First-principles data

r2SCAN0 gives BaHf7IrO16 in P1 a calculated bandgap of 3.8 eV.
r2SCAN gives amorphous Ge40Te32Se28 (remark: a learned potential made the glass) a static dielectric constant of 21.210.
r2SCAN gives Bi13O20 in I23 a band-gap shift per unit pressure of -14.9 meV/GPa, a calculated V(dE_g/dV) of 0.86 eV, a calculated direct-gap volume deformation potential a_V of 4.68 eV and a bulk modulus −V(∂P/∂V) of 57.8 GPa.
r2SCAN predicts that La6CO3N2 in C2/m has an atomic volume of 18 Å³/atom.
r2SCAN gives Nb2Co3Ru3 in Pmmm a PDOS(E_F) of niobium 4d orbitals per eV per atom of Nb of 0.42, a PDOS(E_F) of cobalt 3d orbitals per eV per atom of Co of 0.75 and a PDOS(E_F) of ruthenium 4d orbitals per eV per atom of Ru of 0.91.
r2SCAN+rVV10 shifted to the HSE06 gap predicts that Ba2Ca3Bi4 in P2_1/c has a calculated blueshift of the absorption onset from the bandgap of 0.32 eV, a direct absorption onset at α = 10 μm⁻¹ of 1.26 eV, an optical absorption coefficient for vertical transitions at a wavelength of 589 nm of 48 per μm and a photovoltaic efficiency limit of a 0.5 μm film from direct optical transitions of 14.1 %.
HSE06 predicts that Ca2Ag3AuGe2S4Se4 in P2 has a calculated bandgap of 1.6 eV.
r2SCAN+rVV10 predicts that Al2AmBr8 in P2/c has a ΔE_hull of 0.0 meV/atom, a cohesive energy of 3.49 eV atom⁻¹, a calculated density of 4.43 g/cm3 and a formation energy per atom including spin-orbit coupling of -1.468 eV atom⁻¹.
r2SCAN+rVV10 gives C11H15N5S in P-1 a principal EFG component V_zz at the S site of -26.3 ×10²¹ V/m², an asymmetry parameter η of the S EFG tensor of 0.63, a magnitude of the S quadrupole coupling constant of 44.1 MHz and a S NQR frequency ν_NQR (highest line) of 23.5 MHz.
HSE06 predicts that CaAg2InF8 in P2/m has a largest absolute integrated magnetization in any Ag atomic sphere of 0.34 μ_B.
r2SCAN gives amorphous W64Ta36 (remark: a learned potential made the glass; some cells are partly ordered) a mass density (ρ) of 17.6 g/cm3.
r2SCAN+U gives Mn4O(PO4)2 in P2_1/c an average QTAIM charge of Mn of 1.56 e, an average QTAIM charge of P of 3.87 e and an average QTAIM charge of O of -1.55 e.
PBEsol+SOC predicts that cubic Laves phase NpOs2 has a magnetic moment of 0.0 μB/atom. Measurements on it find a saturation moment per atom of 0.1467 μB (bulk magnetization).
r2SCAN+rVV10 predicts that Sn3TeSe8 in R-3m (at 600 K) has an ω at 50% κ_ph accumulation (100 nm grains) of 41 cm⁻¹ and an ω at 90% κ_ph accumulation (100 nm grains) of 101 cm⁻¹.
r2SCAN predicts that Y6Ni2S in P2_1/c has a Fermi-level density of states of 0.86 per eV per atom.
r2SCAN+rVV10 predicts that GeSe in Imm2 has a mean Bader atomic volume of germanium of 22.4 Å^3 and a mean Bader atomic volume of selenium of 28.3 Å^3.
RPA@r2SCAN predicts that Rb2PdH6 in Fm-3m has a heat of formation of -0.2 eV atom⁻¹.
MS0 gives CaZr4N5 in I4/m (remark: doubtful: it includes the strain energy of another functional's geometry) a heat of formation of -1.7 eV atom⁻¹.
r2SCAN+rVV10 gives KPuGeS3 in P21/m a ΔE_hull of 85 meV/atom, a cohesive energy of 4.36 eV atom⁻¹, a calculated density of 4.59 g/cm3 and a formation energy per atom including spin-orbit coupling of -1.350 eV atom⁻¹.
r2SCAN with HSE06's shift predicts that amorphous Si78C22 (at.%, 2.298 g/cc) (remark: a learned potential made the glass; this method failed a lab check: refractive index) has a refractive index at 633 nm of 3.748.
r2SCAN predicts that Pr2O3 in Ia-3 has a nearest-neighbour Pr–O distance of 2.39 Å.
r2SCAN predicts that SmNiAs in P-6m2 has an absorption cross section per unit volume of a small sphere in water from 400 to 700 nm of 19 μm²/μm³ and an absorption cross section per unit volume of a small sphere in water from 700 to 1350 nm of 5.5 μm²/μm³.
r2SCAN predicts that GaMo4Se8 in Imm2 has a ΔE_hull of 15 meV/atom, a cohesive energy of 4.21 eV atom⁻¹ and a calculated density of 6.69 g/cm3.
r2SCAN gives Ni2In-type SrH2 a shear modulus of 26.7 GPa, a Young modulus of 65.8 GPa, a Poisson's ratio (μ) of 0.23, a calculated density of 3.58 g/cm3, a bulk modulus −V(∂P/∂V) of 38.3 GPa and a Ranganathan–Ostoja-Starzewski anisotropy index of 0.65. Experiment gives SrH2 (P63/mmc) a bulk modulus of 42.4 GPa (extrapolated to zero pressure from above about 7 GPa, at room temperature, by x-ray diffraction under compression, on a powder). Experiment gives SrH2 (distorted PbCl2 type, Pnma) a density of 3.27 g/cm³.
r2SCAN gives ordered CdSiAs0.5P1.5 in C2 (600 K) a cubic anharmonic force as a percentage of the harmonic force at classical thermal displacements of 24, a 100 × τ_4ph⁻¹/τ_total⁻¹ for heat-carrying modes of 16 and a 100 × κ_C/(κ_P + κ_C) of 3.
r2SCAN gives NdAg2Ge2 (101) in I4/mmm (terminated by a half layer of Nd, with Ag beneath) an azimuthally averaged tensile surface stress of 0.4 N/m.
r2SCAN gives NbFe2Ni in P4/mmm a principal EFG component V_zz at the Nb site of -0.17 ×10²¹ V/m², an asymmetry parameter η of the Nb EFG tensor of 0.00, a magnitude of the Nb quadrupole coupling constant of 1.33 MHz, a Nb NQR frequency ν_NQR (highest line) of 0.221 MHz, a principal EFG component V_zz at the Fe site of -2.74 ×10²¹ V/m² and an asymmetry parameter η of the Fe EFG tensor of 0.29.
r2SCAN gives FePd4ZnGa2 in P4/mmm a 3d-projected electron count per Fe site in the occupied bands of 6.5, a DOS-weighted average of E − E_F over occupied Fe 3d states of -3.47 eV, a 4d-projected electron count per Pd site in the occupied bands of 9.4, a DOS-weighted average of E − E_F over occupied Pd 4d states of -3.71 eV, a 3d-projected electron count per Zn site in the occupied bands of 10 and a DOS-weighted average of E − E_F over occupied Zn 3d states of -7.77 eV.
LDA predicts that Pb2In2O5 in P4/mmm has a lowest zone-centre optic mode frequency (negative when imaginary) of -178.3 cm⁻¹.
HSE06 predicts that As on Ga's site in amorphous InGaZnO4 (mean over sites) (remark: this method failed its lab check; a learned potential made the glass; only 3 of 6 sites gave a value; often metastable) has an acceptor level (0/−1) above E_v of 3.92 eV and an acceptor level (0/−1) below E_c of -1.14 eV.
HSE06 gives NiFeV4O12 in C2 an ε_∞ of 4.20, a refractive index n of 2.05, a birefringence δ of 0.056, a sub-bandgap reflectance of 0.118 and an electronic dipole polarizability of 29.6 Å³ per formula unit.
r2SCAN predicts that Ca3Rh9Sn3Si2 in P-62m has a calculated bandgap of 0.0 eV.